DFT results

Q: What does LDA give for c-BN?
A: The Hill shear modulus is 402.1 GPa, the isotropic Young's modulus in the Voigt–Reuss–Hill (VRH) scheme is 905.2 GPa, the C11 is 821.8 GPa, the C12 is 193.3 GPa, the C44 is 474.3 GPa and the VRH Poisson's ratio is 0.126.
As measured, it has a shear modulus of 409 GPa (cubic), a Young's modulus of 909.05 GPa (cubic, 298 K, isotropic aggregate average from single-crystal elastic constants), a C11 of 820 GPa, a C12 of 190 GPa (cubic, 298 K), a C44 of 480 GPa and a Poisson's ratio of 0.12 (cubic).

Q: What does PBEsol give for HfMoC (space group P3m1, trigonal)?
A: The cell volume per atom is 13.8 Å³/atom.

Q: What does PBEsol give for SrPtAs (space group P6_3/mmc, hexagonal)?
A: The magnetic moment per atom is 0.00 μB per atom.

Q: What does PBE+D3(BJ) give for a 2D form of TaSnSe4 (space group P2/m, monoclinic) (2 ML)?
A: The cleaving energy is 0.46 J/m2.

Q: What does r2SCAN give for Li2EuAs2 (space group I4/mmm)?
A: The density is 5.34 g/cc, the ΔE vs. competing phases is 18 meV per atom, the cohesive energy is 3.22 eV/atom and the density of states at the Fermi energy is 0.22 per eV per atom.

Task: estimate the r2SCAN result for Ruddlesden-Popper Rb2CdCl4.
Answer: density 3.19 g/cc, ΔE vs. competing phases 8 meV per atom and cohesive energy 3.01 eV/atom

Q: What does r2SCAN give for K2AgF5 (space group C2, monoclinic)?
A: The density is 3.09 g/cc and the cohesive energy is 3.24 eV/atom.

Task: estimate the r2SCAN result for GaBNP (space group P3m1, trigonal).
Answer: calculated minimum vertical band gap 0.749 eV

Q: What does PBE+D3(BJ) give for a 2D form of BiAlS3 (space group P3m1, trigonal) (1 layer thick)?
A: The cleaving energy is 0.34 J/m2.

Q: What does r2SCAN+rVV10 give for GaTeI (space group Pnma)?
A: The cell volume per atom is 34.9 Å³/atom.

Task: estimate the r2SCAN result for LiCuSe (space group P4/nmm).
Answer: density 4.99 g/cc and cohesive energy 3.38 eV/atom

Q: What does r2SCAN give for the (100) surface plane of Sc3RuC4 (space group Immm, orthorhombic) (6.6 Å thin film)?
A: The DOS near EF (about ±0.2 eV) is 0.649 states/eV per atom.

Task: estimate the r2SCAN result for LiCuZrS3 (space group Cmc2_1, orthorhombic).
Answer: ion-clamped dielectric constant 8.10, frequency of the lowest-lying optic mode at the zone centre 49 cm^-1, ω_max(Γ) with LO–TO splitting 362 cm^-1 and mean polar phonon frequency 58 cm^-1

Q: What does MEAM (force field) give for alpha-Mg (under 0.5 GPa)?
A: The lowest Γ-point phonon frequency excluding acoustic modes (imaginary reported as negative) is 140.7 cm^-1.

Task: estimate the LAK result for Sn3WO8 (space group Immm, orthorhombic) (remark: doubtful: it includes the strain energy of another functional's geometry).
Answer: enthalpy of formation -1.97 eV/atom

Q: What does HSEsol give for RbLuHfO4 (space group P2_1/c, monoclinic)?
A: The calculated energy gap is 5.91 eV.